Computed values

OFR2 gives BeHg3Te5Zn (P1) (remark: doubtful: it includes the strain energy of another functional's geometry) an E_form of -0.3 eV/atom.
r2SCAN meta-GGA predicts that BiCl6InNa2 (R3) has a harmonic average of the effective mass of holes over crystal directions of 1.730 m0.
r2SCAN meta-GGA predicts that AlPt2Sr (Pnma) has an E_form of -1.0 eV/atom.
HSE06+SOC predicts that p-type carriers in C4H18Cl6Hg3N2O2S2 (P-1) (remark: The holes are so heavy that they may hop rather than move in bands, which the calculation assumes) has a S (600 K, doping 1e+18 cm⁻³) of 755 μV/K, a S (600 K, doping 1e+19 cm⁻³) of 557 μV/K, a S (600 K, doping 1e+20 cm⁻³) of 358 μV/K and a S (600 K, doping 1e+21 cm⁻³) of 158 μV/K.
r2SCAN meta-GGA predicts that Fe2As3Se (Pm) has a mean Bader charge on iron atoms of 0.42 e, a mean Bader charge on arsenic atoms of -0.15 e and a mean Bader charge on selenium atoms of -0.40 e.
r2SCAN+rVV10 predicts that BaCrRbS4 (P21/m) has a calculated Eg of 0.0 eV.
r2SCAN+rVV10 with HSE06 band edges predicts that BaO2H2(001) on a triclinic HfZrO4(101) [baddeleyite (-101)] substrate has a barrier height for holes going from BaO2H2 to HfZrO4 of 0.22 eV and a barrier height for electrons going from HfZrO4 to BaO2H2 of 1.33 eV.
r2SCAN+rVV10 predicts that BaK2Te4Th (P2/m) has a formation energy relative to the convex hull of 26 meV atom⁻¹, an energy of cohesion of 4.16 eV/atom, a ρ_calc of 4.97 g cm⁻³ and a formation enthalpy with spin-orbit coupling of -1.601 eV/atom.
r2SCAN meta-GGA gives CrPtRh (I4mm) a density of states at the Fermi energy including spin-orbit interaction of 0.62 per eV per atom and a cohesive energy per atom with spin-orbit coupling (SOC) of 4.91 eV/atom.
DFT (PBEsol) gives BiGeRbS4 (P21/c) an E_form of -0.7 eV/atom.
HSE06 hybrid DFT gives the (110) surface of Zr2TiNb2N5 (I4mm) (6.6 Å film) (remark: doubtful: it includes the strain energy of another functional's geometry) a surface energy per unit area of 1.4 J m-2.
DFT (PBEsol) gives Al2IrPt (Pmmm) a softest optical mode frequency at q = 0 (negative if unstable) of 82.55 cm-1.
r2SCAN+U gives Tutton salt Tl2Ni(SeO4)2·6H2O an E_form of -1.1 eV/atom.
r2SCAN meta-GGA gives O4SiZn2 (Pnma) a main component Vzz of the EFG tensor at Si of 1.74 ×10²¹ V/m² and a (Vxx − Vyy)/Vzz at the Si site of 0.83.
r2SCAN meta-GGA gives As2CuO7Sr (P21/c) a second-order elastic constant C44 of 32.1 GPa, a second-order elastic constant C55 of 41.3 GPa, a second-order elastic constant C66 of 36.9 GPa, a second-order elastic constant C15 of -13.7 GPa, a second-order elastic constant C25 of -8.0 GPa and a second-order elastic constant C35 of -4.9 GPa.
r2SCAN+rVV10 shifted to the HSE06 gap predicts that C9H9NO2 (P-1) has a photon energy hν at the 1 per micron onset of direct absorption of 4.13 eV, a calculated optical absorption onset relative to Eg of 0.11 eV, a photon energy hν at the 10 per micron onset of direct absorption of 4.40 eV, a coefficient of direct absorption for 589 nm light of 0.00 per μm and a theoretical maximum power conversion efficiency of a 0.5 μm thick solar cell from direct absorption of 0.0 %.
DD-RSH-CAM gives an interstitial tungsten atom (W_i) in zinc blende CdS (F-43m) (remark: further charges may be stable) a (3+/4+) CTL above the VBM of 1.16 eV, a (3+/4+) CTL below the CBM of 1.52 eV, a (1+/2+) CTL above the VBM of 2.01 eV and a (1+/2+) CTL below the CBM of 0.67 eV.
r2SCAN meta-GGA gives LaSn (Cmcm) a main component Vzz of the EFG tensor at La of 3.05 ×10²¹ V/m², a (Vxx − Vyy)/Vzz at the La site of 0.91, a size of the La NMR quadrupolar coupling CQ of 15.2 MHz, a highest La NQR frequency of 2.97 MHz, a main component Vzz of the EFG tensor at Sn of -15.3 ×10²¹ V/m² and a (Vxx − Vyy)/Vzz at the Sn site of 0.18.
r2SCAN+rVV10 with HSE06 band edges gives I4/mcm AgAuF4(110) on P31c Si3N4(10-10) a barrier height for holes going from AgAuF4 to Si3N4 of 0.12 eV and a barrier height for electrons going from Si3N4 to AgAuF4 of -3.73 eV.
r2SCAN meta-GGA predicts that Cu3OPSe3 (Cm) has a second-order elastic constant C44 of 34.1 GPa, a second-order elastic constant C55 of 29.7 GPa, a second-order elastic constant C66 of 12.4 GPa, a second-order elastic constant C15 of -7.0 GPa, a second-order elastic constant C25 of -13.9 GPa and a second-order elastic constant C35 of -9.4 GPa.
r2SCAN meta-GGA gives F8MgSrZn2 (Cmmm) a second-order elastic constant C44 of 11.5 GPa, a second-order elastic constant C55 of 46.4 GPa and a second-order elastic constant C66 of 14.6 GPa.
optB88-vdW predicts that CrB-type VB (Cmcm) (+1.2% biaxial strain in the (100) plane) has a softest optical mode frequency at q = 0 (negative if unstable) of 257.9 cm-1.
r2SCAN meta-GGA predicts that GePt3Sn4Sr2 (P-4m2) has a Sr 4d partial density of states at the Fermi level per eV per Sr atom of 0.36, a Pt 5d partial density of states at the Fermi level per eV per Pt atom of 0.20, a Sn 5s partial density of states at the Fermi level per eV per Sn atom of 0.049, a Sn 5p partial density of states at the Fermi level per eV per Sn atom of 0.38, a Ge 4s partial density of states at the Fermi level per eV per Ge atom of 0.056 and a Ge 4p partial density of states at the Fermi level per eV per Ge atom of 0.24.
PET-MAD-S 1.6+D3(BJ) (machine-learned potential) gives LiHfIrSn (F-43m) a softest optical mode frequency at q = 0 (negative if unstable) of 139.0 cm-1, an orientation-averaged phonon thermal conductivity at 300 K of 7.280 W/m·K and an average lattice thermal conductivity of the isotopically pure crystal at 300 K of 7.416 W/m·K.
r2SCAN meta-GGA gives MgPt5As (P4/mmm) a sum of the elastic compliance constants s11 and s12 at 0 K of 3.39 1/TPa, a S13 at 0 K of -1.83 1/TPa and a S33 at 0 K of 5.58 1/TPa.
r2SCAN meta-GGA predicts that In5Ir2La (Immm) has a mean Bader charge on lanthanum atoms of 1.63 e, a mean Bader charge on iridium atoms of -1.50 e and a mean Bader charge on indium atoms of 0.27 e.
r2SCAN meta-GGA predicts that CoNSr2Zn (P4/mmm) has a volume-normalized absorption cross section of a small nanosphere in water (400–700 nm) of 25 μm²/μm³ and a volume-normalized absorption cross section of a small nanosphere in water (700–1350 nm) of 12 μm²/μm³.
r2SCAN+rVV10 predicts that Li2CuSn (F-43m) has a ρ_calc of 5.38 g cm⁻³, a decomposition energy ΔEd (compound minus competing phases) of -8 meV atom⁻¹, an energy of cohesion of 3.04 eV/atom and a total density of states (TDOS) at EF of 0.25 per eV per atom.
HSE06 hybrid DFT gives Ba2F8W (C2/m) a max abs(m) in W atomic spheres of 0.91 μ_B.
r2SCAN meta-GGA gives Ca2O16Zr7 (R-3) (at 600 K) a 50% thermal conductivity accumulation frequency of 83 cm-1 and a 90% thermal conductivity accumulation frequency of 184 cm-1.
r2SCAN meta-GGA gives osarsite (AsOsS) (P21/c) a size of the S NMR quadrupolar coupling CQ of 6.07 MHz and a highest S NQR frequency of 3.09 MHz.
r2SCAN meta-GGA predicts that Pb2ZrTiO6 (I4mm) has an ε_elec from r2SCAN of 6.02. Experiment gives PbZr0.5Ti0.5O3 (perovskite, P4mm) an electronic permittivity of 5.64 (film, spectroscopic ellipsometry).